Task: estimate the an estimate of Ce³⁺'s light (PBEsol ΔSCF and a learned potential's force constants) result for Y3InO6 [R-3].
Answer: estimated Ce³⁺ Stokes shift 0.20 eV and estimated bandwidth of each component of the Ce³⁺ emission doublet at 300 K 199 meV